How well do first-principles methods describe perovskite KNiF3?

Density. Calculations give 4.03 g/cm³ with r2SCAN+U+rVV10, 3.99 g/cm³ with r2SCAN meta-GGA, 3.97 g/cm³ with r2SCAN+U, 4.08 g/cm³ with DFT (PBEsol), 3.93 g/cm³ with HSE06 hybrid DFT, 3.94 g/cm³ with PBE0 and 4.09 g/cm³ with r2SCAN+rVV10. Experiment gives 3.986 g/cm³ (cubic perovskite, 298 K, X-ray density).

Electronic dielectric constant. Calculations give 2.3 with r2SCAN+U shifted to the HSE06 gap. Experiment gives 2.14 (infrared reflectivity fit) and 2.3 (cubic perovskite).

Heat capacity at 300 K. Calculations give 112 J/(K mol KNiF3) with r2SCAN+U, quasi-harmonic to first order, at constant pressure, with the electrons' part, if any. Experiment gives 114.2 J/(mol K) (heat capacity, cubic perovskite, 298 K).

Shear modulus. Calculations give 49.4 GPa with r2SCAN0, 43.6 GPa with HSE06 hybrid DFT, 42.7 GPa with optB88-vdW, 41.1 GPa with AM05, 38.5 GPa with DFT (PBE), 41.5 GPa with B3LYP, 43.8 GPa with PBE0, 43.1 GPa with vdW-DF3-opt2, 46 GPa with r2SCAN meta-GGA, 39 GPa with revPBE+D3, 47.5 GPa with DFT-LDA, 34.9 GPa with revPBE, 43.3 GPa with vdW-DF-cx and 43.1 GPa with DFT (PBEsol). In the lab it is 45.6 GPa (cubic perovskite, 298 K, Hill average of measured single-crystal elastic constants, ultrasonic pulse).

Poisson's ratio. Calculations give 0.269 with RPBE, 0.288 with DFT (PBEsol), 0.276 with vdW-DF-cx, 0.28 with optB86b-vdW, 0.281 with DFT (PBE), 0.275 with r2SCAN meta-GGA, 0.289 with rVV10, 0.299 with DFT-LDA, 0.278 with revTPSS, 0.287 with LAK, 0.274 with HSE06+D3, 0.276 with r2SCANh, 0.274 with PBE0 and 0.273 with HSE06 hybrid DFT. Experiment gives 0.273 (perovskite, 298 K, Hill average of measured single-crystal constants, ultrasonic pulse).

Bulk modulus. Calculations give 80.3 GPa with AM05, 75 GPa with DFT (PBE), 68.3 GPa with BEEF-vdW, 82.8 GPa with rev-vdW-DF2, 93.9 GPa with r2SCAN+rVV10, 80.4 GPa with PBEsol, Reuss's bound at 300 K, on the crystal relaxed again in that, 88.6 GPa with MS2, 81.6 GPa with HSE06 hybrid DFT, 87.1 GPa with DFT (PBEsol), 82.1 GPa with PBE0, 93.4 GPa with RPA, on the r2SCAN+U structure, 86 GPa with r2SCAN meta-GGA, 102 GPa with DFT-LDA and 79.3 GPa with B3LYP. Experiment gives 85.07 GPa (perovskite, 298 K, adiabatic, ultrasonic pulse) and 85.1 GPa (adiabatic).

Highest zone-center phonon (calculated without LO-TO splitting). Calculations give 446 cm⁻¹ with r2SCAN+U and 299.1 cm⁻¹ with CHGNet 0.3.0+D3(BJ) (machine-learned potential). In the lab it is 458 cm⁻¹ (cubic perovskite, highest of three infrared-active f1u modes, infrared absorption), 448 cm⁻¹ (at room temperature, by infrared reflectivity) and 446 cm⁻¹ (cubic perovskite, infrared-active stretching mode, infrared spectroscopy).

Lattice constant a. Calculations give 4.02 Å with LAK, 4 Å with r2SCAN+D4, 3.977 Å with r2SCAN+rVV10, 4.06 Å with DFT (PBE), 4.145 Å with RPBE, 3.976 Å with DFT (PBEsol), 3.903 Å with DFT-LDA, 4.001 Å with AM05, 4.028 Å with PBE0, 4.02 Å with optB88-vdW, 4.013 Å with rev-vdW-DF2, 4.098 Å with BLYP, 4.031 Å with HSE06 hybrid DFT and 3.996 Å with r2SCAN meta-GGA. Measurements give 4.013 Å (perovskite, cubic or pseudocubic cell).

Debye temperature. Calculations give 481 K with r2SCAN+U. In the lab it is 478 K (perovskite, 298 K, from elastic constants, Hill average of measured single-crystal constants, ultrasonic pulse) and 479 K (295 K, from elastic constants, VRH average of room-temperature elastic constants of Rousseau et al.).

Néel temperature. Calculations give 192 K with r2SCAN+U fit to orders, Monte Carlo, 192 K with r2SCAN+U and 295 K with r2SCAN linear response, Monte Carlo. In the lab it is 246 K (perovskite, single crystal) and 247 K (X-band AFMR).